Reported measurements

- Sm2Zn17 (R-3m, hexagonal axes, Z = 3, diffraction): unit cell volume (experimental) 929.5 Å³, or 16.31 Å³ per atom
- HoN (NaCl type, Fm-3m, Z = 4): unit cell volume (experimental) 115.9 Å³, or 14.48 Å³ per atom
- LiCe3SiS7 (hexagonal, P63, 24 atoms per cell): unit cell volume (experimental) 520.5 Å³, or 21.69 Å³ per atom
- LaAl2 (Fd-3m, Z = 8, powder XRD): unit cell volume (experimental) 541 Å³, or 22.54 Å³ per atom
- SiH12RuN5OF7 (Pc, Z = 2, 100 K, diffraction): unit cell volume (experimental) 481 Å³, or 8.91 Å³ per atom
- RbAgSe4 (P212121, 24 atoms per cell): unit cell volume (experimental) 696.7 Å³, or 29.03 Å³ per atom
- NaBiF6 (R-3, hexagonal axes, 24 atoms per cell, powder XRD): unit cell volume (experimental) 392.5 Å³, or 16.36 Å³ per atom
- Zr4Al3 (P6/mmm, Z = 1): unit cell volume (experimental) 137.6 Å³, or 19.66 Å³ per atom